Formula  Symmetry  Case  expt.  Method  Result
Co$_{2}$FeTi  P4/mmm  -  -  DFT (r2SCAN)  volume 12 Å^3/atom
(C$_{4}$H$_{4}$N$_{2}$)(I$_{2}$)  P$\bar{1}$  -  -  r2SCAN+rVV10  volume 16 Å^3/atom
D022 tantalum trialuminide  I4/mmm  -  -  PET-OMat-S (machine-learned potential)  shear modulus (VRH average) 87.69 GPa; Hill-averaged Young's modulus 214.9 GPa; elastic modulus C$_{11}$ 211.8 GPa; elastic modulus C$_{12}$ 106.2 GPa; elastic modulus C$_{13}$ 70.15 GPa; elastic modulus C$_{33}$ 256.6 GPa
Au$_{3}$K$_{3}$Cs  P6$_{3}$/m  -  -  DFT (r2SCAN)  E$_{form}$ -0.3 eV/atom
ThPb  P4/mmm  -  ThPb (tetragonal, related to α-ThSi2, I41/amd): density 12.51 g/cm³ (X-ray density, X-ray powder diffraction)  DFT (r2SCAN)  density 12.03 g cm⁻³; energy relative to the most stable decomposition products 64 meV atom⁻¹; cohesive energy of the solid 4.80 eV/atom; total DOS at the Fermi energy 0.54 per eV per atom
LiMgPtSn  F-43m  (110) surface, 4.5 Å film  -  SevenNet-l3i5 (machine-learned potential)  surface energy 0.6 J m-2
Ni$_{2}$Se$_{3}$S  R$\bar{3}$  no spin  -  r2SCAN+rVV10  density 6.47 g cm⁻³; cohesive energy of the solid 3.77 eV/atom; total DOS at the Fermi energy 0.668 per eV per atom
Cs2HgF4  I4/mmm  -  -  r2SCAN+rVV10  E$_{form}$ -2.5 eV/atom
alpha-quartz silicon dioxide  -  -  volume 12.58 Å³/atom (diffraction)  PET-OMat-S+D3(BJ) (machine-learned potential)  volume 13 Å^3/atom
Pt2CrO6  P42/mnm  -  -  r2SCAN+U  magnetic moment per atom 0.2 Bohr magnetons per atom
LaLi$_{3}$As$_{2}$  P$\bar{3}$m1  -  -  DFT (r2SCAN)  density 4.45 g cm⁻³; energy relative to the most stable decomposition products -19 meV atom⁻¹; cohesive energy of the solid 3.58 eV/atom
KV5S8  Cm  -  -  DFT (r2SCAN)  E$_{form}$ -1.3 eV/atom
Bi$_{2}$FeY$_{6}$  P$\bar{6}$2m  -  -  r2SCAN+rVV10  highest magnetic moment on any atom 2.76 Bohr magnetons; spontaneous magnetization 0.01 T; abs(P(E$_{F}$)) 32 %; energy gain of the FM state over the most stable alternative spin configuration 7 meV per magnetic atom
ThFr$_{2}$I$_{4}$Br$_{2}$  I4/mmm  -  -  r2SCAN+rVV10  E$_{form}$ -1.8 eV/atom
monoclinic ordered PdTe₀.₅Se₀.₅S  Pc  under uniaxial strain of +2.4% in the [001] direction  -  DFT (LDA)  calculated energy gap 0.4 eV
MoW  Pmm2  $\mathrm{Zr_{W}}$ (site 3 of 4), 1 in 16  -  DFT-PBEsol  lattice parameter a 4.452 Å; unit-cell parameter b 4.458 Å; lattice constant c 6.302 Å; doped-site bond distance d$_{avg}$, averaged over the 8 nearest neighbours 2.770 Å; ΔV$_{atom}$/V$_{atom}$ 0.742 %